DFT results

| crystal | space group | system | functional | remark | result | experiment |
|---|---|---|---|---|---|---|
| Mg2Au3Ag4 | C2/m | - | EAM (force field) | - | cell volume per atom 17.8 A^3/atom | - |
| Rb₂NbCl₆ | Fm3̄m | - | r2SCAN | - | unit-cell parameter a 10.07 Å | a = 10.074 Å (300 K, powder X-ray diffraction) |
| MnFe₅P | P4/mmm | - | AM05 | doubtful | electronic density of states near the Fermi level (within about 0.2 eV) 1.022 states/eV per atom; electron spin polarization in an energy window around EF -28.71 %; largest atomic spin magnetic moment 2.235 Bohr magnetons | - |
| YCoRuP₂ | I4̄m2 | - | r2SCAN | - | electronic density of states at the Fermi level N(EF) 0.41 per eV per atom | - |
| trigonal Se | P3121 | - | r2SCAN+rVV10 | - | modulus of rigidity 11 GPa; Young's modulus of elasticity 29 GPa | shear modulus = 9.2 GPa (trigonal, isotropic value for single-crystal data), Young's modulus = 23.4 GPa (trigonal, isotropic value calculated from elastic data) |
| SrNiPtZn₂ | Cmcm | - | r2SCAN+rVV10 | - | cell volume per atom 18.2 A^3/atom | - |
| Hg₂ZnS₃ | P3m1 | neutral Hg vacancy defect (Vac_{Hg}), Wyckoff 1b, x = 1/3, y = 2/3, z = 0.35, under mercury-rich conditions | r2SCAN | - | formation energy E_f 1.86 eV | - |
| Mg₂MnTa₂O₈ | C2/c | - | r2SCAN+U | - | largest site-resolved magnetic moment 4.22 Bohr magnetons; μ_0M_s 0.00 T; min(E_non-FM) − EFM -4 meV per magnetic atom | - |
| wolframite-type InVO₄ | - | holes | HSE06 with spin–orbit coupling | - | max. power factor/τ (T = 300 K) 14 ×10¹⁰ W/(m K² s); max. power factor/τ (T = 600 K) 30 ×10¹⁰ W/(m K² s); max. power factor/τ (T = 900 K) 39 ×10¹⁰ W/(m K² s) | - |
| AgIn5S8 | F-43m | holes | r2SCAN with spin–orbit coupling | The undoped crystal's own electrons and holes change the coefficient by 10 μV/K or more up to 10¹⁹ per cm³ at 600 K and up to 10²⁰ at 900 K, and the second set's often at heavier doping and lower temperature too. Those values, of which some even have their sign reversed, hang on the gap, and on giving electrons and holes the same relaxation time. r2SCAN usually makes a gap too narrow. HSE06 gives these bands a gap of 0.95 eV | Seebeck coefficient (1e+18 cm⁻³ doping, 300 K) 749 μV/K; Seebeck coefficient (1e+19 cm⁻³ doping, 300 K) 552 μV/K; Seebeck coefficient (1e+20 cm⁻³ doping, 300 K) 353 μV/K; Seebeck coefficient (1e+21 cm⁻³ doping, 300 K) 158 μV/K | - |
| Ca₃CdS₄ | P4/mmm | - | HSE06 | - | theoretical bandgap energy 2.55 eV | - |
| GeAs₂Te₄ | R3̄m | - | HSE06+D3 | - | net spin moment 0.00 μB per atom | - |